Calculated properties

Compound  Space group  System  lab value  Theory  Remark  Result
In2GaAlO6  Cm  +1% biaxial strain in the (010) plane, other dimensions held  -  PBE0@PBE  -  calculated smallest direct gap 4.127 eV
Pd₂Au₈Al  C2/m, monoclinic  -  -  r2SCAN  -  formation energy -0.15 eV per atom
Fe₈(AsO₄)(PO₄)₇  P1, triclinic  -  -  r2SCAN+U  -  net magnetic moment 0.00 μB per atom
NaCl-type SnSe  -  -  volume = 27.27 Å³/atom (diffraction)  SCAN+rVV10  -  volume 27.0 Å³ per atom
chalcopyrite CuAlS₂  -  -  -  MPB, on r2SCAN with the gap of HSE06  -  least pitch of two waveguides at 1310 nm 1517 nm
Cs₂CaH₄  I4/mmm, tetragonal  -  -  r2SCAN  -  electron Frohlich coupling 2.47; electron polaron binding 222 meV; hole Frohlich coupling 3.44; hole polaron binding 314 meV; mean longitudinal polar phonon 88 meV
Tl₂SnZn₂Te₄  C2/m, monoclinic  -  -  HSE06  -  formation energy -0.41 eV per atom
HfZrMnRh  F4̄3m, cubic  -  -  r2SCAN  -  electrons per atom (filled shells, Rh 4d) 8.2; band centre from the Fermi level (filled shells, Rh 4d) -3.67 eV
SiH2Br2  C2/c  at 6 GPa  -  rVV10  -  calculated smallest direct gap 4.238 eV
TiPdSn  P6₃/mmc, hexagonal  -  -  r2SCAN  -  formation energy -0.54 eV per atom
SrPd₂As₃P  Imm2, orthorhombic  -  -  r2SCAN  -  mean distance from As to its 4 nearest neighbours 2.449 Å
C₁₆H₁₄IN₃Te₂  P1, triclinic  -  -  r2SCAN+D3(BJ)  -  formation energy 0.06 eV per atom
Pt3Cu2  R-3m  -  -  HSE06  -  lowest optical phonon at the zone centre (negative if imaginary) 42.87 cm⁻¹
BiGaAl₂S₆  C2/c, monoclinic  -  -  r2SCAN+rVV10  without LO-TO splitting  highest zone-center phonon frequency 538 cm⁻¹
α-Si₃N₄  -  Cr interstitial defect  -  r2SCAN with HSE06 band edges  further charges may be stable  unpaired electrons (charge +3) 3; unpaired electrons (charge +2) 4; unpaired electrons (charge +1) 5; unpaired electrons (charge -3) 3
Sr₃SiO₅  P4/ncc, tetragonal  holes in the valence band  -  r2SCAN+SOC  -  Seebeck coefficient at 900 K (doping 1e+18 per cm³) 868 μV/K; Seebeck coefficient at 900 K (doping 1e+19 per cm³) 670 μV/K; Seebeck coefficient at 900 K (doping 1e+20 per cm³) 471 μV/K; Seebeck coefficient at 900 K (doping 1e+21 per cm³) 272 μV/K
Sc₄Co₄Ge₇  I4/mmm, tetragonal  -  -  r2SCAN  -  volume 15.1 Å³ per atom
CrB-type ThRu  -  -  -  r2SCAN  -  nearest neighbours (Th–Ru) 2.80 Å
SrCa₃Al₈  R3m, rhombohedral  -  -  r2SCAN  -  colour CIELAB (L*) 78; colour CIELAB (a*) 8; colour CIELAB (b*) -7; colour CIELAB (C*) 10
Cu₂Cd₃Ge₄S₁₂  I4̄, tetragonal  -  -  r2SCAN  -  formation energy -0.50 eV per atom
VCrIrPt  Pmmm, orthorhombic  -  -  r2SCAN  -  states at Fermi level with spin-orbit coupling 0.77 per eV per atom; cohesive energy with spin-orbit coupling 5.38 eV/atom
PtP₂O₇  P1̄, triclinic  -  PtP2O7 (P21/c): volume = 12.11 Å³/atom (diffraction)  r2SCAN  -  volume 12.3 Å³ per atom
Ba2Ta6O15(TeO3)2  C2/m  electrons  -  HSE06+SOC  -  Seebeck coefficient at 600 K (doping 1e+18 per cm³) -689 μV/K; Seebeck coefficient at 600 K (doping 1e+19 per cm³) -492 μV/K; Seebeck coefficient at 600 K (doping 1e+20 per cm³) -303 μV/K; Seebeck coefficient at 600 K (doping 1e+21 per cm³) -138 μV/K
MgCdO2  R3m  -  -  r2SCAN  -  mean longitudinal polar phonon 68 meV
ZnGa₁₂Al₆  R3̄, rhombohedral  -  -  r2SCAN  -  quadrupole coupling size (Al) 3.26 MHz; highest NQR line (Al) 0.882 MHz
Sr₃Al₂SnGe  Imm2, orthorhombic  -  -  HSE06  -  calculated band gap 0.00 eV
Pt₂InSn  Pmmn, orthorhombic  -  -  r2SCAN  -  elastic constant (C11) 165 GPa; elastic constant (C12) 91.5 GPa; elastic constant (C13) 133 GPa; elastic constant (C22) 292 GPa; elastic constant (C23) 90.4 GPa; elastic constant (C33) 167 GPa
anatase TiO₂  I4₁/amd, tetragonal  Ti-site vacancy paired with a H interstitial defect  -  HSE06  the host may rearrange around v_Ti–H_i(+1)  transition level above valence band (+1/-3) 1.77 eV; transition level below conduction band (+1/-3) 1.87 eV
Sr2Ag3Zn4In  P-4m2  -  -  r2SCAN  -  permittivity at 633 nm (ε1) -19; permittivity at 633 nm (ε2) 13
AgCuS  Pnma, orthorhombic  n-type carriers  -  r2SCAN+SOC  The undoped crystal's own electrons and holes change the coefficient by 10 μV/K or more up to 10¹⁸ per cm³ at 600 K and up to 10¹⁹ at 900 K, and the second set's often at heavier doping and lower temperature too. Those values hang on the gap, and on giving electrons and holes the same relaxation time. r2SCAN usually makes a gap too narrow  highest power factor over relaxation time (with a coefficient of at least 100 microvolt per K, 300 K) 25 ×10¹⁰ W/(m K² s)
YSc₂S₂  R3̄m, rhombohedral  -  -  r2SCAN  -  density 3.82 g/cm³
Ti₂TaW₆  C2/m, monoclinic  -  -  HSE06  -  calculated band gap 0.00 eV